formula & space group & system & method & remark & result & observed \\
\hline
BaYPd10 & Pmmm & - & r2SCAN & - & EFG V$_{zz}$ (Ba) 5.87 ×10²¹ V/m²; quadrupole asymmetry parameter for barium 0.37; magnitude of the Ba quadrupole coupling constant 33.5 MHz; highest NQR transition frequency for Ba 17.1 MHz; EFG V$_{zz}$ (Y) 9.04 ×10²¹ V/m²; quadrupole asymmetry parameter for yttrium 0.14 & - \\
hexagonal Tl$_3$AsO$_4$ & P6$_3$, no. 173 & - & HSE06 & - & computed smallest direct gap 3.48 eV & - \\
MgAuGa & Pnma & - & r2SCAN & - & EFG V$_{zz}$ (Mg) 0.88 ×10²¹ V/m²; quadrupole asymmetry parameter for magnesium 0.23; magnitude of the Mg quadrupole coupling constant 4.21 MHz; highest NQR transition frequency for Mg 1.25 MHz; EFG V$_{zz}$ (Ga) -4.36 ×10²¹ V/m²; quadrupole asymmetry parameter for gallium 0.67 & - \\
tetragonal Zr$_2$Pd & I4/mcm, no. 140 & - & r2SCAN & - & mean atomic volume 20.2 Å³ per atom & Zr2Pd (I4/mmm): volume 19.87 Å³/atom (diffraction) \\
orthorhombic CeNiGe$_2$ & Cmcm, no. 63 & (010) surface, top layer Ge, then Ce & r2SCAN & - & perpendicular relaxation of the outermost germanium atoms away from the slab's central plane -0.11 Å & - \\
cubic Rh$_3$Sb & Pm$\bar{3}$m, no. 221 & - & r2SCAN & - & unscreened Drude plasma frequency ħω_p 3.58 eV; energy of the lowest-lying plasmon 19.97 eV; solar absorptivity of the opaque material 37 %; visible light transmission (VLT) through a 10 nm film 8 %; mean imaginary part of the interband dielectric function from 800 to 2500 nm 30 & - \\
monoclinic C$_6$H$_8$I$_4$N$_4$Pb & C2/c, no. 15 & - & r2SCAN+rVV10 & - & mean Bader atomic volume of lead 26.9 Å^3; mean Bader atomic volume of carbon 9.9 Å^3; mean Bader atomic volume of nitrogen 14.4 Å^3; mean Bader atomic volume of hydrogen 4.3 Å^3; mean Bader atomic volume of iodine 52.5 Å^3 & - \\
tetragonal Zn$_2$AsI & I$\bar{4}$2d, no. 122 & - & r2SCAN+rVV10 & - & phonon thermal conductivity κ$_{ph}$ in the direction where it is highest, from the Boltzmann equation with r2SCAN at 300 K 1.39 W/m-K & - \\
hexagonal TiSiC$_2$ & P6$_3$mc, no. 186 & -4.5% biaxial strain in the (10-10) plane & r2SCAN & - & strain energy 55.08 meV atom⁻¹; mean in-plane stress σ$_∥$ (positive = tensile) -17.08 GPa & - \\
cubic Sr$_2$GaRuO$_6$ & Fm$\bar{3}$m, no. 225 & - & r2SCAN & - & Curie-Weiss temperature θ$_{CW}$ -325 K & - \\
cubic InTe & Fm$\bar{3}$m, no. 225 & - & LDA & - & mean atomic volume 28.4 Å³ per atom & volume 29.22 Å³/atom (diffraction) \\
monoclinic MgFeSnF$_6$ & C2, no. 5 & - & r2SCAN+U & - & E$_{VBM}$ − E$_{VBM}$(opposite spin) 0.90 eV; energy separation between the spin-up and spin-down conduction band minima 0.10 eV & - \\
Fm-3m ErSb(100) on P-3m1 HfS2(0001) & - & - & r2SCAN+rVV10 & this method failed a lab check: work of separation & work of separation 0.46 J/m2 & - \\
tetragonal NiCuBi & P4/nmm, no. 129 & - & HSE06 & - & computed band gap 0.00 eV & - \\
orthorhombic Cs$_2$BiTe$_3$ & Cmcm, no. 63 & - & r2SCAN+rVV10 & - & EFG V$_{zz}$ (Cs) 5.14 ×10²¹ V/m²; quadrupole asymmetry parameter for cesium 0.10; magnitude of the Cs quadrupole coupling constant 0.427 MHz; highest NQR transition frequency for Cs 0.091 MHz; EFG V$_{zz}$ (Bi) -31.8 ×10²¹ V/m²; quadrupole asymmetry parameter for bismuth 0.74 & - \\
Ag5In & P-6m2 & - & LDA & - & computed band gap 0.00 eV & - \\
a-Zn$_{0.48}$In$_{0.38}$Sn$_{0.14}$O$_{1.33}$ & - & - & r2SCAN with HSE06's shift & a learned potential made the glass & index of refraction (n) for 633 nm light 2.124 & - \\
rhombohedral VMnF$_6$ & R$\bar{3}$, no. 148 & - & r2SCAN+rVV10 & not the ground state; doubtful: the run may have ended in a false, metastable or unconverged electronic or spin state & average DOS within approximately ±0.2 eV of the Fermi level 0.902 states/eV per atom; spin polarization around the Fermi energy -47.59 % & - \\
Sr3Ga3Ge2NbO14 & P321 & at 300 K & r2SCAN & - & frequency at which the normalised accumulated lattice thermal conductivity for 100 nm crystallites reaches 50% 62 cm^-1; frequency at which the normalised accumulated lattice thermal conductivity for 100 nm crystallites reaches 90% 266 cm^-1 & - \\
tetragonal K$_2$UO$_4$ & I4/mmm, no. 139 & - & r2SCAN & - & shear modulus 31 GPa; Young's modulus E 80 GPa & - \\
orthorhombic Cs$_3$NaTe$_4$ & Immm, no. 71 & +1.6% uniaxial strain along [001], other dimensions held & HSE06 & - & computed band gap 1.08 eV & - \\
tetragonal YMg$_4$Pt$_2$ & P4$_2$/mnm, no. 136 & - & r2SCAN & - & mean Bader atomic volume of yttrium 17.7 Å^3; mean Bader atomic volume of magnesium 6.9 Å^3; mean Bader atomic volume of platinum 47.5 Å^3 & - \\
tetragonal Ta$_4$NiIr & I422, no. 97 & - & r2SCAN & - & Ta 5d projected DOS at the Fermi level (states/eV per Ta atom) 0.92; Ni 3d projected DOS at the Fermi level (states/eV per Ni atom) 0.36; Ir 5d projected DOS at the Fermi level (states/eV per Ir atom) 0.27 & - \\
tetragonal Nb$_3$IrPt$_2$ & P4/mmm, no. 123 & - & r2SCAN & - & heat of formation -0.68 eV atom⁻¹ & - \\
tetragonal YPt$_7$P$_2$ & I4/mmm, no. 139 & - & r2SCAN & - & unscreened Drude plasma frequency ħω_p 4.19 eV; energy of the lowest-lying plasmon 16.96 eV; solar absorptivity of the opaque material 45 %; visible light transmission (VLT) through a 10 nm film 21 %; spectral width of the hyperbolic regime 0.00 eV; mean imaginary part of the interband dielectric function from 800 to 2500 nm 24 & - \\
rhombohedral ScHf$_2$Rh$_4$Zn & R$\bar{3}$m, no. 166 & - & r2SCAN & - & real dielectric function ε$_1$(633 nm) 2.1; dielectric loss factor ε″ at 633 nm wavelength 11 & - \\
orthorhombic TiHfWC$_3$ & Imm2, no. 44 & - & HSE12s & - & computed band gap 0.00 eV & - \\
orthorhombic Ce$_3$Rh$_4$Si$_4$ & Immm, no. 71 & - & r2SCAN & - & plasma frequency 2.29 eV; Fermi velocity v$_F$ (rms) 1.87 ×10⁵ m/s; ρ$_{0λ}$ product 22.5 ×10⁻¹⁶ Ω m²; ω$_p$,min 1.62 eV; highest plasma frequency ω$_p$ in any direction 2.81 eV; product of resistivity and electron mean free path along the most favourable axis 14.6 ×10⁻¹⁶ Ω m² & - \\
ScTiAs2 & R-3m & - & r2SCAN & - & CIE L* 70; a* 1; color parameter b* -2; CIELAB chroma C* 2 & - \\
C12H12N2 & P-1 & - & r2SCAN+rVV10 & - & convex hull distance ΔE$_{hull}$ 158 meV atom⁻¹; cohesive energy of the solid 5.03 eV atom⁻¹; density ρ 1.30 g cm⁻³ & - \\
monoclinic C$_{16}$H$_{14}$CoN$_8$ & P2$_1$/c, no. 14 & - & r2SCAN+rVV10 & - & m*$_{DOS}$ (electrons) 2.6 m₀; CB effective density of states at 300 K 1.1e+20 cm^-3; separation between the lowest conduction band and the next one of the same spin 0.00 eV; energy offset to the CBM of the other spin channel 1.35 eV; valence-band hole effective mass 3.2 m₀; m*$_{DOS}$,h 5.5 m₀ & - \\
monoclinic LiAcUO$_5$ & C2/c, no. 15 & - & r2SCAN & - & m*$_{DOS}$ (electrons) 22 m₀; CB effective density of states at 300 K 2.6e+21 cm^-3; CB1–CB2 separation 0.00 eV; valence-band hole effective mass 1.5 m₀; m*$_{DOS}$,h 1.9 m₀; effective valence band density of states (300 K) 6.6e+19 cm^-3 & - \\